First-principles data

| Crystal | Symmetry | System | Functional | Remark | Result | observed |
|---|---|---|---|---|---|---|
| gamma-MnS | P63mc | (10-10) surface, ending in MnS over MnS | r2SCAN | - | Δz of surface S (positive away from the slab center) 0.13 Å; Δz of surface Mn (positive away from the slab center) -0.56 Å | - |
| (001)-oriented monoclinic gold(III) phosphate surface | C2/c | outermost layer a half layer of Au, subsurface O | r2SCAN | - | surface energy γ 1.12 J m-2 | - |
| TaNiAs2 | Pnma | - | r2SCAN | - | shortest Ni–As bond length 2.37 Å; shortest Ta–As bond length 2.61 Å | - |
| K3Ag3As2 | R-3m | O on As's site, in the growth that favours it most | r2SCAN+rVV10 with HSE06 band edges | - | formation energy E_f of the defect with charge +1 for a Fermi level at the top of the valence band 1.22 eV; formation energy E_f of the defect with charge 0 for a Fermi level at the top of the valence band 2.77 eV; formation energy E_f of the defect with charge -1 for a Fermi level at the top of the valence band 4.06 eV; formation energy E_f of the defect with charge -2 for a Fermi level at the top of the valence band 6.51 eV | - |
| stannite Cu2ZnSiTe4 | I-42m | - | HSE06+SOC | - | intrinsic Seebeck coefficient at 600 K -201 μV K⁻¹; intrinsic Seebeck coefficient at 900 K -136 μV K⁻¹ | - |
| rhombohedral Al2(CN2)3 | R-3c | 300 K | r2SCAN | - | phonon frequency below which 50% of the heat is carried 120 cm-1; phonon frequency below which 90% of the heat is carried 304 cm-1 | - |
| rhombohedral Sc4NiRh2Ag | R-3m | - | r2SCAN | - | N(EF) 0.58 per eV per atom | - |
| (In0.625La0.375)2O3 | Ia-3 | substitutionally disordered alloy | HSE06 | - | theoretical band gap Eg 3.26 eV | - |
| orthorhombic germanium monosulfide | - | - | r2SCAN+D4 | - | E_form -0.27 eV per atom | formation enthalpy -69 kJ/mol (298 K) |
| TiTa2Nb6 | C2/m | - | r2SCAN | - | density of electronic states g(E) within roughly 0.4 eV on either side of the Fermi level 1.340 states/eV per atom | - |
| monoclinic PdRhTe | P21/m | - | HSE06 | - | theoretical band gap Eg 0.00 eV | - |
| triclinic C4H10N4O2 | P-1 | at 4 GPa | rVV10 | doubtful: the cell isn't fully relaxed | cell volume per atom 7.1 Å^3/atom | C4H10N4O2 (P-1) at ambient pressure: volume 8.77 Å³/atom (295 K, diffraction) |